Calculated properties

## CoPdCl₄ [C2/c]
r2SCAN+U+rVV10 results
net magnetization: 0.00 μB per atom

## MgNi2F6 [P42/mnm]
r²SCAN results
net magnetization: 0.00 μB per atom

## Li₂EuGeS₄ [I-42m]
rev-vdW-DF2 results
net magnetization: 0.87 μB per atom

## K₂ZnCoH₆ [P-3m1]
r²SCAN results
net magnetization: 0.10 μB per atom

## LiCaFeN₂ [C2/m]
r²SCAN results
net magnetization: 0.00 μB per atom

## LaPtAs, thin (110)-oriented layer, roughly 7 angstroms thick, using the ordered phase's crystallographic axes, outermost lanthanum atoms replaced by europium
GGA-PBEsol results
net magnetization: 0.91 μB per atom

## Sc3Zn [Immm]
r²SCAN results
net magnetization: 0.00 μB per atom

## FePt5Cu4 [P4/mmm]
r²SCAN results
net magnetization: 0.00 μB per atom

## Mg₂VTaN₄ [P2/m]
r²SCAN results
net magnetization: 0.23 μB per atom

## NbCoNiAl [F-43m], ε_[111] = -1%, uniaxial
optB88-vdW results
net magnetization: 0.21 μB per atom

## Fe₅B₂Si [I4/mcm], ε_[100] = +2.4%, uniaxial
r2SCAN-L results
net magnetization: 1.25 μB per atom
experimental value: Fe5B2Si (I4/mcm): net moment 1.13 μB/atom (at 5 K, from the magnetisation in 5 T, on a polycrystal)

## CdI2-type vanadium(II) chloride
GGA-PBEsol results
remark: in its own antiferromagnetic order
net magnetization: 0.00 μB per atom

## La₆AuZn₂ [Fmmm]
r²SCAN results
net magnetization: 0.37 μB per atom

## Ba₂SrIr [Cmcm]
r2SCAN+rVV10 results
net magnetization: 0.05 μB per atom

## NiPd₄In [Cmmm], pressurized to 6 GPa
r2SCAN+rVV10 results
net magnetization: 0.18 μB per atom

## NiTi₂(PO₄)₃ [R-3c]
r2SCAN+U results
remark: the magnetic order is undecided
net magnetization: 0.17 μB per atom

## Na₂BeSnS₄ [I-4]
r²SCAN results
net magnetization: 0.00 μB per atom

## Cs₂Fe₂P₃O₈F₇ [Aea2]
r2SCAN+U results
net magnetization: 0.00 μB per atom

## Rh₇Pt₂ [P-31m]
r²SCAN results
net magnetization: 0.00 μB per atom

## O'3-sodium nickel oxide [C2/m], +1.5% biaxial strain in (001), no Poisson relaxation
GGA-PBEsol results
net magnetization: 0.25 μB per atom

## ZrAsP [Pnma]
r²SCAN results
net magnetization: 0.00 μB per atom

## Sr₂RuRhO₆ [R-3]
r2SCAN+SOC results
net magnetization: 0.30 μB per atom

## HfCo4Zn8 [I4/mmm]
r²SCAN results
net magnetization: 0.45 μB per atom

## Cs₄Ca₃PuCl₁₂ [Im-3m]
r2SCAN+U results
net magnetization: 0.30 μB per atom

## HfSbTe [Immm]
r²SCAN results
net magnetization: 0.00 μB per atom

## SrSnO₂ [Pmmn]
r2SCAN+rVV10 results
net magnetization: 0.00 μB per atom

## CoRh₅ [P-3m1]
r²SCAN results
net magnetization: 0.45 μB per atom

## TlAu₂GaS₄ [I-4]
HSE06+D3 results
net magnetization: 0.00 μB per atom

## Ag₂RuBr₆ [R-3]
HSE results
net magnetization: 0.22 μB per atom

## K₅Ag₄TbAu₄F₃₂ [P4]
r²SCAN results
remark: 4f moments left out
net magnetization: 0.00 μB per atom

## FePt₂Ni, thin (100)-oriented layer, ~9 Å thick, outermost Fe replaced by Ru
HSE results
net magnetization: 1.21 μB per atom

## TiNbVSn [F-43m]
r²SCAN results
net magnetization: 0.00 μB per atom